Simulation summary

At the PBEsol level, lanthanum dititanate (La₂Ti₂O₇) (P2₁) shows a unit-cell edge length a of 7.740 Å, a lattice parameter b of 5.513 Å and a lattice parameter c of 13.009 Å. In the lab, it shows a = 7.809, b = 5.546, c = 13.014 Å (powder diffraction, on the paper's own axes).
At the HSE06 level, ordered Ba₀.₅Ca₀.₅Mn₂As₂ (Pm) (biaxially strained by -1% in the (001) plane) (remark: doubtful: the result may have an error that comes from the set-up or the analysis) shows a net spin moment of 0.02 μ_B/atom.
According to r2SCAN+rVV10, the orthorhombic LiB₃O₅(100)/cubic La₂Hf₂O₇(110) interface has a work of separation W_sep of 0.88 J/m2, a minimum interfacial distance of 1.41 Å and an interfacial dipole of 0.72 eV.
According to HSE06, RaSbO2I (Cmcm) has a theoretical minimum direct band gap of 3.47 eV, a theoretical Eg^SOC of 3.40 eV and a theoretical min. direct gap (incl. SOC) of 3.45 eV.
At the r2SCAN level, FeGaMn (Pnma) shows a largest sphere-integrated spin magnetic moment of 3.44 Bohr magnetons, an avg. spin splitting (VBM − 1 eV to VBM) of 0.047 eV, an average spin splitting within 1 eV above the conduction band minimum of 0.095 eV, a largest transport spin polarization of 18 % and a relative energy of the lowest-lying non-altermagnetic spin structure (lowest altermagnet taken as zero) of 11 meV per magnetic atom.
At the r2SCAN level, Zn2NF (I-42d) shows a powder SHG coefficient of 2.27 pm/V, a maximum second-order NLO coefficient d for co-polarized fundamental and SH waves of 3.10 pm/V and a Miller's delta of 0.049 pm/V.
At the PET-OMat-S+D3(BJ) (machine-learned potential) level, AlAuS₂ (Pccm) (remark: without LO-TO splitting) shows a highest Γ-point phonon frequency of 503 1/cm.
According to r2SCAN+rVV10, YBr (R-3m) has a theoretical electronic band gap of 0.55 eV.